the indium(001)/monolayer tungsten diselenide junction was studied in r²SCAN+rVV10, where its work per unit area to rigidly separate the interface equals 0.375 J/m², its vertical distance between the monolayer and the surface equals 3.36 angstrom, its work function Φ of the contact equals 4.05 eV and its vacuum level change (sheet-covered minus bare surface) equals 0.113 eV.
Within DFT (r2SCAN), monoclinic RbLiTlF5 (#15) is found to have a hole effective mass at 5° from the normal to the bc plane of 4.9 mₑ and a b-axis hole effective mass of 15 mₑ.
Within r²SCAN+D3(BJ), rhombohedral OsSb6O12 (#148) (remark: doubtful: two programs disagree under rev-vdW-DF2) is found to have a lattice parameter a of 10.37 angstrom, a unit-cell parameter c of 9.103 angstrom and a Sb-site bond length averaged over the 7 nearest neighbours of 2.507 angstrom.
Within hybrid DFT (HSE06), a randomly substituted solid solution of Mg0.5Zn0.5GeO3 (#148) is found to have a computed band-gap energy (incl. SOC) of 5.03 eV, a computed minimum direct energy gap of 5.28 eV and a computed bowing parameter b of the energy gap of 0.62 eV.
Os2Si3 (Pbcn) was studied in DFT (r2SCAN), where its conduction-band effective mass equals 0.41 mₑ.
an orthorhombic Ag3Sn(100)/2H-AgAlO2(11-20) junction was studied in r²SCAN+rVV10, where its shortest film–substrate distance equals 2.27 angstrom and its interfacial dipole shift equals 0.706 eV.
Within a dielectric-dependent hybrid+SOC, lanthanum scandate/potassium niobate, pseudomorphic on GdScO3(001) is found to have a band offset VBM(LaScO3) − VBM(KNbO3) of -0.00293 eV, a computed band gap of LaScO3 of 6.21 eV and a computed band gap of KNbO3 of 2.93 eV.
Within SevenNet-l3i5 (machine-learned potential), BeZn3Te4 (P-43m) (-0.75% biaxial strain in the (111) plane) is found to have a volume per atom of 27.7 Å³ per atom.
Within mTASK, Ti6Y2N (P-3m1) (at 4.5 GPa) is found to have a DOS within ~0.2 eV of E_F of 0.775 states/eV per atom.
Within DFT (r2SCAN), tetragonal Ti2Ni2InBi (#122) is found to have an ε(0) of 31.3.
Within DFT (r2SCAN), CsClF4 (I4/mcm) is found to have a mean Cs Bader volume of 36.5 Å³, a mean Cl Bader volume of 16.4 Å³ and a mean F Bader volume of 17.2 Å³.
Within HSE06+SOC, electron transport in monoclinic zirconium tetrachloride (ZrCl4) (#13) is found to have a thermoelectric power (TEP) at 300 K with doping of 1e+18 per cubic centimetre of -714 uV/K, a thermoelectric power (TEP) at 300 K with doping of 1e+19 per cubic centimetre of -516 uV/K, a thermoelectric power (TEP) at 300 K with doping of 1e+20 per cubic centimetre of -320 uV/K and a thermoelectric power (TEP) at 300 K with doping of 1e+21 per cubic centimetre of -142 uV/K.
A neutral niobium vacancy in monoclinic sodium hexachloroniobate (NaNbCl6) (#14) (Nb-rich) was studied in r²SCAN+rVV10, where its E_form equals 10.20 eV.
Within SevenNet-l3i5 (machine-learned potential), Ca3Al2S5Se (R3) is found to have an elastic stiffness c11 of 22.01 GPa, an elastic stiffness c12 of 26.44 GPa, an elastic stiffness c13 of 11.93 GPa, an elastic stiffness c33 of 54.94 GPa and an elastic stiffness c44 of -1.17 GPa.
Within DFT (r2SCAN), rhombohedral RbZn4As3 (#166) is found to have a density of states effective mass for electrons of 0.15 mₑ, a conduction-band effective DOS at 300 K of 1.4e+18 cm⁻³, an energy separation between the two lowest conduction bands of 0.77 eV, a hole effective mass m_p* of 0.47 mₑ, a hole density-of-states effective mass of 1.0 mₑ and an effective valence band density of states (300 K) of 2.6e+19 cm⁻³.
Within hybrid DFT (HSE06), a random alloy of Bi2Te2Se0.133S0.867 (R-3m) is found to have a computed bowing parameter b of the energy gap of 0.16 eV.
orthorhombic TaMo3 (#65) was studied in DFT (r2SCAN), where its ρλ product along the least favorable axis equals 8.61 ×10⁻¹⁶ Ω m².
Within DFT (PBEsol), rhombohedral Sc2ZnSnO6 (#146) is found to have a m_h* (harmonic average over directions) of 1.836 mₑ, a shear modulus (VRH average) of 64.42 GPa, a polycrystalline Young's modulus (Hill) of 171.4 GPa, an elastic stiffness c11 of 286.2 GPa and an elastic stiffness c12 of 151.7 GPa.
orthorhombic Ag2Zr(SeO3)2F2 (#64) was studied in DFT (r2SCAN), where its hole effective mass along the c axis equals 1.9 mₑ and its a-axis hole effective mass equals 2.0 mₑ.
Within DFT (r2SCAN), tetragonal Ti2Pd2InSb (#122) is found to have an energy separation between the two highest valence bands of 0.00 eV.
A substitutional titanium impurity at the tantalum site in monoclinic Ta2O3(TeO3)2 (#14) (site 4e at 0.37 0.0 0.6, in the growth that favours it most) was studied in r²SCAN with HSE06 band edges, where its defect formation energy E^f for a mid-gap Fermi level equals 0.53 eV.
A substitutional tin impurity at the antimony site in orthorhombic In4N2PSb (#38) (1 in 4) was studied in r²SCAN+SOC, where its DOS within ~0.4 eV of E_F equals 0.139 states/eV per atom.
ThRu2 (Fd-3m) was studied in DFT (r2SCAN), where its heat of formation equals -0.30 eV atom⁻¹. Measurements on it find a formation enthalpy of -86.69 kJ/mol, or -0.2995 eV/atom (high-temperature direct synthesis calorimetry).
Within vdW-DF2, Fe2As (P4/nmm) is found to have a B_0 of 71 GPa. As measured, it has a bulk modulus of 168.6 GPa (high-pressure synchrotron X-ray diffraction).
monoclinic KAg3Se2 (#12) was studied in r²SCAN shifted to the HSE06 gap, where its static index of refraction (electronic only) equals 2.79, its ε_inf equals 7.81, its optical constant n at 589 nm equals 2.90, its long-wavelength birefringence equals 0.186, its Δn at 589 nm equals 0.311 and its direct absorption onset at α = 1 μm⁻¹ equals 0.89 eV.
Within DFT (PBEsol), CaMg2Bi2 (P-3m1) is found to have a heat of formation of -0.57 eV atom⁻¹.
monoclinic Ba8CuIn2 (#12) was studied in DFT (r2SCAN), where its heat of formation equals -0.22 eV atom⁻¹.
Within hybrid DFT (HSE06), tetragonal BaSr3Hf4O12 (#123) is found to have a computed VBM–CBM gap of 5.25 eV.
hexagonal Mg4CuPdGe2 (#187) (+1% uniaxial strain along [1-100]) was studied in BEEF-vdW, where its DOS within ~0.2 eV of E_F equals 0.372 states/eV per atom, its total energy per atom referenced to zero strain equals 0.233 meV/atom and its axial stress under uniaxial loading (tensile positive) equals 0.481 GPa.
Within DFT (PBEsol), orthorhombic Nb2V10Au3Hg(411) surface (#47) is found to have a surface energy γ of 2.37 J/m².
orthorhombic Ag5Pd5Sn2 (#47) (1 + 1 superlattice) was studied in DFT (PBEsol), where its volume per atom equals 16.3 Å³ per atom.
Within DFT (LDA), monoclinic C7Cl5N (#7) (remark: doubtful: it includes the strain energy of another functional's geometry) is found to have a heat of formation of 0.10 eV atom⁻¹.